Calculated properties

Cu2MgSiTe4 (I-42m), Si on Mg's site
functional: r2SCAN+rVV10 with HSE06 band edges
remark: further charges may be stable
no. of unpaired e⁻ (charge +2): 0.00
no. of unpaired e⁻ (charge +1): 1
no. of unpaired e⁻ (charge 0): 0.00
no. of unpaired e⁻ (charge -1): 1
no. of unpaired e⁻ (charge -2): 0.00

magnesium telluride (#166), (0001) in-plane biaxial strain of +1%, no out-of-plane cell relaxation
functional: LDA
minimum optical phonon frequency ω_min at the Γ point (imaginary modes negative): 62.96 1/cm

InGeF₃ (#8)
functional: r2SCAN+rVV10
ΔEf: -2.04 eV/atom

AgBi₃O₁₀P₂ (#1)
functional: r²SCAN
distance to the convex hull: 5 meV/atom
E_coh: 4.59 eV/atom
density: 7.03 g/cm3
energy of formation including the spin-orbit interaction: -1.688 eV/atom

Pnma PtGe(001) on Pa-3 FeS2(100)
functional: r2SCAN+rVV10
remark: this method failed a lab check: work of separation
work per unit area to separate the interface into two free surfaces: 1.35 J/m^2

PdBaIO₆ (#5)
functional: r²SCAN
separation of the two highest valence bands in the VBM spin channel: 0.90 eV

Cu7Sb2Te2 (P4mm)
functional: r²SCAN
ΔEf: 0.00 eV/atom

dibarium nitride (#186)
functional: r2SCAN+rVV10
barrier height for layer gliding: 0.02 meV/Å²
sliding energy barrier (higher value if there are two interlayer gaps): 0.02 meV/Å²

lanthanum zirconium oxynitride glass (Zr/(La+Zr) = 0.4, N/(N+O) = 0.05)
functional: r2SCAN+rVV10
remark: a learned potential made the glass; this method failed its lab check; its conductivities tend to be low
harmonic (Allen-Feldman) thermal conductivity at 100 K: 0.419 W m⁻¹ K⁻¹
harmonic (Allen-Feldman) thermal conductivity at 150 K: 0.562 W m⁻¹ K⁻¹
harmonic (Allen-Feldman) thermal conductivity at 200 K: 0.658 W m⁻¹ K⁻¹
harmonic (Allen-Feldman) thermal conductivity at 250 K: 0.721 W m⁻¹ K⁻¹
harmonic (Allen-Feldman) thermal conductivity at 400 K: 0.814 W m⁻¹ K⁻¹
harmonic (Allen-Feldman) thermal conductivity at 500 K: 0.841 W m⁻¹ K⁻¹

Rh₂Sr (#194)
functional: r²SCAN
mean Bader atomic volume of strontium: 16.5 Å³
mean Bader atomic volume of rhodium: 20.1 Å³

gamma-copper monochloride
functional: RPBE
isotropic modulus of rigidity: 11.2 GPa
E_iso: 30.7 GPa
isotropic Poisson ratio ν: 0.364
elastic constant C11: 45.9 GPa
elastic constant C12: 33.4 GPa
elastic constant C13: 33.4 GPa
lab value: shear modulus = 8.78 GPa (zincblende, Hill average from single-crystal stiffnesses, ultrasonic pulse), Young's modulus = 24.8 GPa, Poisson's ratio = 0.396 (zincblende, Hill average from single-crystal stiffnesses, ultrasonic pulse), C11 = 45.4 GPa (sphalerite), C12 = 36.3 GPa (single crystal, 300 K)

Pd5Sn (C2/m)
functional: r²SCAN
stiffness coefficient c44: 55.9 GPa
stiffness coefficient c55: 41.6 GPa
stiffness coefficient c66: 66.0 GPa
stiffness coefficient c15: 30.5 GPa
stiffness coefficient c25: -4.9 GPa
stiffness coefficient c35: -25.7 GPa

ThK₂Br₂Cl₄ (#139)
functional: r2SCAN+rVV10
closest Th–Cl contact distance: 2.66 Å
closest Th–Br contact distance: 2.84 Å
closest K–Br contact distance: 3.66 Å

yttrium(III) phosphate (#14), n-type carriers
functional: HSE06 + SOC
absolute Seebeck coefficient S(T = 600 K) at doping level N = 1e+18 cm⁻³: -711 μV K⁻¹
absolute Seebeck coefficient S(T = 600 K) at doping level N = 1e+19 cm⁻³: -513 μV K⁻¹
absolute Seebeck coefficient S(T = 600 K) at doping level N = 1e+20 cm⁻³: -319 μV K⁻¹
absolute Seebeck coefficient S(T = 600 K) at doping level N = 1e+21 cm⁻³: -152 μV K⁻¹

Ag₃YSe₃ (#148), p-type conduction
functional: HSE06 + SOC
absolute Seebeck coefficient S(T = 300 K) at doping level N = 1e+18 cm⁻³: 478 μV K⁻¹
absolute Seebeck coefficient S(T = 300 K) at doping level N = 1e+19 cm⁻³: 298 μV K⁻¹
absolute Seebeck coefficient S(T = 300 K) at doping level N = 1e+20 cm⁻³: 173 μV K⁻¹
absolute Seebeck coefficient S(T = 300 K) at doping level N = 1e+21 cm⁻³: 48 μV K⁻¹

AgMgLa₂ (#123)
functional: r²SCAN
G-modulus: 20.6 GPa
E: 53.4 GPa
Poisson ratio (ν): 0.29
density: 5.77 g/cm3
B: 42.8 GPa
universal anisotropic index: 0.89

PbZr₂C MAX phase, (101̄0) facet, terminated by Pb (out of Zr₂Pb) over 2 Zr (out of Zr₂Pb) and 2 C
functional: r²SCAN
change in distance of the outermost Pb atoms from the slab midplane on relaxation: 0.06 Å

Pt₃Ba₄Ge (#25)
functional: r²SCAN
CIE L*: 70
a* value: 0.00
b*: 2
C*ab: 2

Li₂U₃O₁₅P₂ (#141)
functional: r²SCAN
√⟨u²⟩ per Cartesian component for Li at 0 K: 0.094 Å
√⟨u²⟩ per Cartesian component for U at 0 K: 0.029 Å
√⟨u²⟩ per Cartesian component for P at 0 K: 0.041 Å
√⟨u²⟩ per Cartesian component for O at 0 K: 0.066 Å

CaAlSiO4F (C2/c), N on O's site, site 8f at 0.1 0.21 0.61, in the growth that favours it most
functional: r2SCAN with HSE06 band edges
formation energy at the VBM for charge state +2: -0.03 eV
formation energy at the VBM for charge state +1: 1.31 eV
formation energy at the VBM for charge state 0: 2.73 eV
formation energy at the VBM for charge state -1: 5.66 eV

divanadium pentoxide (#14)
functional: r2SCAN and r2SCAN+rVV10
max. polar LO freq.: 1094 1/cm

Ag₃LaP₂S₈ (#15), vacancy on the La sublattice (VLa)
functional: HSE06
trap level Et − Ev (-3/-1): 1.61 eV
trap depth Ec − Et (-3/-1): 1.43 eV

La₃Si₂O₈Cl (#15)
functional: r²SCAN
B/G ratio: 2.41
longitudinal speed of sound: 5.75 km/s
sound velocity vT (shear mode): 2.97 km/s
mean sound speed: 3.33 km/s
Debye temperature θD: 403 K
minimum lattice thermal conductivity: 1.1 W m⁻¹ K⁻¹

CH3NH3PoI3 (Pm)
functional: r²SCAN
closest N–H contact distance: 1.02 Å
closest H–C contact distance: 1.09 Å
closest H–I contact distance: 2.72 Å
closest Po–I contact distance: 3.15 Å